AgTlS (space group Pnma); PET-OMAD-S (machine-learned potential); minimum optical phonon frequency ω_min at the Γ point (imaginary modes negative): 24.47 cm-1; mean coefficient of linear thermal expansion at T = 300 K: 29.88 ppm/°C; Grüneisen parameter at 300 K: 1.288; isobaric heat capacity Cp at T = 300 K: 74.82 J/(mol K); entropy at 298.15 K: 152.07 J/(mol K) [measured: standard entropy 136.7 J/(mol K) (298 K, EMF)]
Fe1 Ni6 Pd1 (space group P4/mmm); r²SCAN; energy above the ground-state hull: 36 meV atom⁻¹; cohesive energy: 4.63 eV per atom; density of states at the Fermi level: 0.81 per eV per atom; γ_band: 15.28 mJ/(mol K²); density: 9.47 g/cc
Cu1 La3 Zn3 (space group Imm2); r²SCAN; energy above the ground-state hull: 31 meV atom⁻¹; cohesive energy: 3.16 eV per atom; density of states at the Fermi level: 0.89 per eV per atom; γ_band: 14.70 mJ/(mol K²); density: 6.54 g/cc
Ti6FeCo5 (space group Cmmm); r²SCAN; energy above the ground-state hull: 0.0 meV atom⁻¹; cohesive energy: 5.08 eV per atom; density of states at the Fermi level: 0.55 per eV per atom; γ_band: 15.6 mJ/(mol K²); density: 6.63 g/cc
Ca2 Cu1 Ir1 N1 (space group P4/mmm); r²SCAN; energy above the ground-state hull: 123 meV atom⁻¹; cohesive energy: 4.51 eV per atom; density of states at the Fermi level: 0.37 per eV per atom; γ_band: 4.35 mJ/(mol K²); density: 6.25 g/cc; formation energy with SOC: -0.512 eV per atom
Ba1 Sr5 Zn4 (space group P4/mmm); r²SCAN; energy above the ground-state hull: 38 meV atom⁻¹; cohesive energy: 1.82 eV per atom; density of states at the Fermi level: 0.76 per eV per atom; γ_band: 17.9 mJ/(mol K²); density: 3.98 g/cc
SnHfO3 (space group R3m); PBEsol; minimum optical phonon frequency ω_min at the Γ point (imaginary modes negative): 120.3 cm-1; mean electronic dielectric constant ε∞: 5.843; Grüneisen parameter at 300 K: 0.258; isobaric heat capacity Cp at T = 300 K: 103.20 J/(mol K); entropy at 298.15 K: 128.95 J/(mol K); polarization-averaged long-wavelength refractive index: 2.417
Ge1 Mn1 Te3 (space group R3̄); r²SCAN+rVV10; energy above the ground-state hull: 7 meV atom⁻¹; cohesive energy: 3.27 eV per atom; density of states at the Fermi level: 0.36 per eV per atom; γ_band: 4.25 mJ/(mol K²); density: 5.97 g/cc; formation energy with SOC: -0.263 eV per atom
Ni5Al3; r²SCAN; excess volume relative to the pure elements: -9.59 %; formation enthalpy: -432.0 kJ/mol; E(compound) − E(competing phases): -6.80 kJ/mol; tensile modulus: 223 GPa; modulus of hydrostatic compression: 188 GPa; G: 86 GPa
S1 Ta1 Te3 Ti1 (space group P3m1); PBEsol+DMFT; Sommerfeld parameter γ: 11.370 mJ/(mol K²)
As1 Ca1 Ni2 P1 (space group I4mm); r²SCAN; energy above the ground-state hull: 29 meV atom⁻¹; cohesive energy: 4.35 eV per atom; density of states at the Fermi level: 0.44 per eV per atom; γ_band: 5.15 mJ/(mol K²); density: 5.76 g/cc
ScRu3Be2Al6 (space group P6/mmm); r²SCAN, harmonic, at constant volume; harmonic heat capacity at 298 K by r2SCAN: 253 J/(mol K)